Simulation summary

ZrO2 [P42/nmc], +3% uniaxial strain along [100] by rigid-ion Morse (force field) (remark: doubtful) => volume 11.1 A^3/atom; vs experiment: unstrained ZrO2 (P42/nmc): volume 11.16 Å³/atom (diffraction)
Ga8O5(BO4)(BO3)3 [Cm] by Boltzmann equation in r2SCAN => coherence fraction κ_C/(κ_P + κ_C) at room temperature from r2SCAN BTE calculations 7.95 %, max-to-min anisotropy ratio of the phonon thermal conductivity at room temperature from r²SCAN BTE calculations 1.82, r2SCAN BTE phonon thermal conductivity κ_ph in the direction of poorest heat conduction at room temperature 3.98 W/mK, average phonon linewidth-to-frequency ratio at room temperature from the Boltzmann transport equation with r2SCAN 1.55 %, orientation-averaged phonon thermal conductivity at room temperature from r²SCAN Boltzmann transport calculations 5.33 W/mK